formula & space group & system & functional & remark & calculated band gap [eV] & experiment \\
\hline
YCoW$_2$O$_8$ & P2 & - & r2SCAN+U & - & 1.46 & - \\
LiMg$_2$Ni$_3$H$_9$ & P-3m1 & - & hybrid DFT (HSE06) & - & 0.00 & - \\
SrTa$_2$O$_6$ (strontium metatantalate) & P-31m & under biaxial strain of +2.4% in the (10-10) plane & hybrid DFT (HSE06) & - & 5.98 & unstrained SrTa2O6 (phase not stated): band gap 4.4 eV (powder) \\
Pb$_2$CdBr$_6$ & P-3 & - & hybrid DFT (HSE06) & - & 3.94 & - \\
YAuSi & P6$_3$mc & - & HSEsol & - & 0.00 & - \\
K$_2$UO$_2$S$_2$ & C2/m & - & hybrid DFT (HSE06) & - & 2.65 & - \\
NaH & Fm-3m & - & hybrid DFT (HSE06) & - & 4.87 & - \\
Cs$_2$Au$_2$ZrS$_3$Se & P1 & - & AM05 & - & 1.26 & - \\
X2-Y2SiO5 & C2/c & -2% biaxial strain in the (001) plane & DFT (PBEsol) & - & 4.94 & unstrained Y2SiO5 (C2/c): optical gap 6.69 eV (8 K) \\
Ti$_2$Co$_5$NiAl$_4$ & I4/mmm & uniaxial strain ε = +1% along [001] & BLYP & - & 0.00 & - \\
Pb$_3$SiGe$_4$ & Amm2 & - & hybrid DFT (HSE06) & - & 0.00 & - \\
Ta$_2$NiTe$_6$ & C2/m & - & hybrid DFT (HSE06) & - & 0.00 & - \\
ZrO$_2$ (zirconia) & Pca2$_1$ & - & hybrid DFT (HSE06) & - & 5.52 & ZrO2 (phase not stated): band gap 5.8 eV (gate oxide) \\
FrPd$_2$S$_3$ & R-3m & - & hybrid DFT (HSE06) & - & 1.81 & - \\
Ca$_3$YPt$_4$ & I4/mmm & uniaxial strain ε = +1.5% along [001] & DFT (r2SCAN) & - & 0.00 & - \\
NaLiYScSeS3 & R3m & - & DFT (r2SCAN) & - & 1.88 & - \\
tetragonal bismuth oxychloride & P4/nmm & 2D sheet, N = 2 layers & PBE0@PBE & - & 4.34 & bulk BiOCl (matlockite, P4/nmm): band gap 3.3 eV (indirect, approximate) \\
SmMnGa & P4/nmm & - & PBEsol+DMFT & 4f levels left out & 0.00 & - \\
RaB$_2$C$_2$ & I4/mcm & - & hybrid DFT (HSE06) & - & 0.39 & - \\
Ti$_2$TaVN$_2$ & P4mm & biaxially strained by -1.5% in the (100) plane, cell otherwise fixed & DFT (PBEsol) & - & 0.00 & - \\
Ca$_4$AsP$_2$ & I-42d & - & hybrid DFT (HSE06) & - & 0.00 & - \\
FeNi6Pd & P4/mmm & - & DFT (r2SCAN) & - & 0.00 & - \\
GaAlNSb & Pmc21 & - & BEEF-vdW & - & 0.00 & - \\
NbMo$_3$Mn$_8$ & P3m1 & - & DFT (r2SCAN) & - & 0.00 & - \\
Na$_2$ZrS$_3$ & C2/m & - & hybrid DFT (HSE06) & - & 2.71 & - \\
SrMgBiF & P4/nmm & - & hybrid DFT (HSE06) & - & 1.35 & - \\
Mg$_4$Sn$_3$S$_7$ & Imm2 & external pressure of 0.5 GPa & r2SCANh & - & 0.72 & - \\
gallium antimonide-I & - & structure relaxed with r2SCAN+rVV10 & G₀W₀@r2SCAN & - & 1.03 & band gap 0.7 eV (cubic, 300 K) \\
Pb$_4$CdS$_5$(110) & I4 & 19.4 Å slab & HISS & - & 2.02 & - \\
Co-1212 (Sr$_2$YCu$_2$CoO$_7$) & - & - & r2SCAN+U & - & 0.50 & - \\
InGaNSb & Pmn2$_1$ & - & hybrid DFT (HSE06) & - & 0.00 & - \\
WMoIrAg & Pmma & - & hybrid DFT (HSE06) & - & 0.00 & - \\